DFT results

formula & space group & case & method & remark & result & experimental value \\
\hline
Sr$_{8}$As$_{5}$S & I-4 & - & r2SCAN+rVV10 & - & C16 -2.6 GPa & - \\
Ba$_{2}$CaPt$_{7}$B$_{2}$(10-11) & R-3m & terminated by half a plane of Ca, with Pt beneath & r2SCAN meta-GGA & - & shift of the outer Ca atoms toward the vacuum, relative to the slab midplane -0.27 Å & - \\
Cu2In2Se3S & C2 & S vacancy, in the growth that favours it most & r2SCAN with HSE06 band edges & further charges may be stable & formation energy at the VBM for charge state 0 1.22 eV & - \\
BAsO$_{3}$ & Pna2$_{1}$ & - & G0W0 from r2SCAN (with r2SCAN's spin-orbit coupling added) & - & smallest direct bandgap in single-shot GW (G₀W₀) with spin–orbit effects 8.06 eV; theoretical ΔE$_{g}$ (direct minus fundamental, SOC-corrected G0W0) 0.01 eV & - \\
Hf5TiN6 & C2/m & (131) surface & BEEF-vdW, on RPBE's structures & - & ΔE$_{ads}$ of H* (DFT, BEEF-vdW) -0.48 eV & - \\
ZB GaAs & - & gallium antisite on the arsenic site neighboring a sulfur-for-arsenic substitution (Ga$_{As}$–S$_{As}$) & HSE06 hybrid DFT & - & defect magnetic moment μ in the q = 0 state 1 μ_B; defect magnetic moment μ in the q = -1 state 0 μ_B & - \\
Sc$_{5}$CoPt$_{4}$ & P4/mmm & - & r2SCAN meta-GGA & - & Sc 3d contribution to N(E$_{F}$) in states per eV per Sc atom 0.46; Co 3d contribution to N(E$_{F}$) in states per eV per Co atom 0.23; Pt 5d contribution to N(E$_{F}$) in states per eV per Pt atom 0.26 & - \\
monoclinic La$_{2}$SiO$_{5}$ & - & - & r2SCAN meta-GGA & - & La 5d PDOS per atom integrated over occupied states 1.1; mean energy of the filled lanthanum 5d states measured from the valence band edge -2.24 eV; La 4f PDOS per atom integrated over occupied states 0.2; mean energy of the filled lanthanum 4f states measured from the valence band edge -1.24 eV; Si 3p PDOS per atom integrated over occupied states 0.9; mean energy of the filled silicon 3p states measured from the valence band edge -3.74 eV & - \\
tetragonal cadmium tin phosphide (110) grown on tetragonal silver indium sulfide (110) & - & - & r2SCAN+rVV10 & not checked against measurements & valence band discontinuity ΔE$_{v}$ (positive if higher in the film) 0.31 eV; conduction band discontinuity ΔE$_{c}$ (positive if higher in the film) 0.35 eV & - \\
Y$_{12}$Ni$_{6}$Sn & Im-3 & - & r2SCAN meta-GGA & - & bulk modulus K 61 GPa & - \\
Am$_{2}$O$_{2}$(CO$_{3}$) & Cmcm & - & r2SCAN meta-GGA & - & electric field gradient V$_{zz}$ at C 2.79 ×10²¹ V/m²; EFG asymmetry parameter η at the C site 0.08 & - \\
hexagonal palladium silicide (11-21) deposited on trigonal tellurium (10-10) & - & - & r2SCAN+rVV10 & this method failed a lab check: work of separation & work of separation per unit area 1.04 J/m^2 & - \\
LiHfRhPb & F-43m & - & DFT (PBEsol) & - & lowest zone-center optical phonon frequency (negative if imaginary) 130.8 1/cm; direction-averaged optical dielectric constant 19.11; average lattice thermal conductivity at 300 K 7.948 W/(m·K); mean phonon thermal conductivity κ$_{ph}$ at 300 K, excluding phonon-isotope scattering 8.022 W/(m·K); orientationally averaged refractive index in the long-wavelength limit 4.372; extraordinary minus ordinary refractive index 0.000 & - \\
Ag$_{2}$Zn$_{2}$F$_{7}$ & P-1 & - & r2SCAN meta-GGA & - & C11 56.5 GPa; C12 23.0 GPa; C13 9.1 GPa; C22 82.5 GPa; C23 30.5 GPa; C33 45.2 GPa & - \\
Ir$_{4}$Bi$_{4}$Se$_{3}$S & R3 & - & r2SCAN meta-GGA & - & effective mass of electrons 0.32 m₀ & - \\
CsCl-type FeAl & - & - & r2SCAN meta-GGA & - & magnetic moment per atom 0.40 Bohr magnetons per atom & - \\
Y$_{3}$Au$_{7}$Si$_{4}$(20-1) & C2/m & - & r2SCAN meta-GGA & - & ΔE_O* (r2SCAN) -2.058 eV; OOH adsorption energy (r2SCAN) 1.04 eV; r2SCAN adsorption energy of O relative to that of OOH -3.09 eV & - \\
KBaAsO$_{4}$(001) & Pnma & Ba-terminated, with 2 O beneath, from the bulk band edges & HSE06 hybrid DFT & - & surface ionization potential (IP) 5.83 eV & - \\
CrPt$_{2}$Cu & I4/mmm & - & r2SCAN meta-GGA & - & DOS at E$_{F}$ 0.38 per eV per atom & - \\
TiVSn & I4/mmm & - & r2SCAN meta-GGA & - & magnitude of m$_{s}$(V) with SOC 1.54 μ_B & - \\
β-FeB & - & - & vdW-DF-cx & - & spin contribution to the Fe magnetic moment 1.16 μ_B & ordered moment 1.1 μB (for Fe, 4 K, magnetisation) \\
Al2S3 & I41/amd & - & r2SCAN meta-GGA & - & heat capacity per unit mass at constant volume and 298 K 0.706 kJ/(kg K) & - \\
LiNb$_{2}$B$_{6}$ & P6/mmm & - & r2SCAN meta-GGA & - & reflectance (λ = 450 nm) 49 %; reflectance (λ = 550 nm) 52 %; reflectance (λ = 633 nm) 57 %; reflectance (λ = 650 nm) 57 % & - \\
PdSO3 & P21/m & holes & r2SCAN+SOC & The undoped crystal's own electrons and holes change the coefficient by 10 μV/K or more up to 10¹⁹ per cm³ at 900 K, and the second set's often at heavier doping and lower temperature too. Those values hang on the gap, and on giving electrons and holes the same relaxation time. r2SCAN usually makes a gap too narrow. HSE06 gives these bands a gap of 2.38 eV & 600 K Seebeck coefficient when doped to 1e+18 carriers per cubic centimeter 728 μV K⁻¹; 600 K Seebeck coefficient when doped to 1e+19 carriers per cubic centimeter 530 μV K⁻¹; 600 K Seebeck coefficient when doped to 1e+20 carriers per cubic centimeter 334 μV K⁻¹; 600 K Seebeck coefficient when doped to 1e+21 carriers per cubic centimeter 155 μV K⁻¹ & - \\
Y$_{3}$Sc$_{2}$Al$_{3}$O$_{12}$ garnet & - & - & r2SCAN meta-GGA & - & theoretical band gap E$_{g}$ 4.96 eV & band gap 6.0 eV (garnet, 298 K) \\
Mg4Bi3 & I-43d & - & r2SCAN+rVV10 & - & theoretical band gap with SOC 0.00 eV & - \\
Sr$_{4}$CrTaO$_{8}$ & Cmmm & - & r2SCAN+U & - & rms displacement of Sr along the a axis at 298 K 0.087 Å; rms displacement of Sr along the b axis at 298 K 0.067 Å; 298 K rms displacement ⟨u_c²⟩^(1/2) of strontium atoms 0.087 Å; rms displacement of Cr along the a axis at 298 K 0.051 Å; rms displacement of Cr along the b axis at 298 K 0.063 Å; 298 K rms displacement ⟨u_c²⟩^(1/2) of chromium atoms 0.051 Å & - \\
Ga$_{3}$Al$_{5}$P$_{4}$As$_{4}$ & R3m & neutral aluminum antisite on the gallium site (Al$_{Ga}$) (next to 1 As and 3 P), 48-atom host supercell & r2SCAN meta-GGA & - & average displacement of first-nearest-neighbor atoms away from the defect site 0.000 Å; largest displacement magnitude among host-lattice atoms 0.003 Å & - \\
CsK2Ho(PO4)2 & P-3m1 & - & r2SCAN meta-GGA & 4f levels left out & energy above the hull (EAH) 0.0 meV atom⁻¹; mass density 4.27 g/cc & - \\
MnTaWO$_{6}$ & P4$_{2}$nm & - & r2SCAN+U and HSE06 & - & maximum longitudinal piezoelectric modulus e 0.16 C/m2; longitudinal d$_{max}$ 1.3 pC/N; largest piezoelectric shear constant d 2.5 pC/N; abs(d$_{h}$) 2.7 pC/N; maximum g$_{33}$ over all directions 5.8 mV m/N; max. thickness-mode k² 0.0 % & - \\
4H-SiC & P63mc & Ge on Si's site next to a vacancy of Si & HSE06 hybrid DFT & Ge_Si–v_Si(0) can rearrange into a lower defect; Ge_Si–v_Si can rearrange into a lower defect; v_Si can rearrange into a lower defect & complex binding energy for (Ge$_{Si}$-V$_{Si}$)$^{×}$ formed from Ge$_{Si}^{×}$ + V$_{Si}^{×}$ (energy cost of separating the pair) -0.03 eV & - \\
BeCdSn$_{2}$P$_{4}$ & I-4 & - & r2SCAN meta-GGA & - & centre wavenumber of the strongest Raman band 291 1/cm; percent area of the most intense Raman band 36; Raman scattering efficiency S of the strongest mode 9300 ×10⁻⁹ per cm per sr; Raman scattering efficiency dS/dΩ summed over all modes 26000 ×10⁻⁹ per cm per sr; average electronic dielectric constant 10.34 & - \\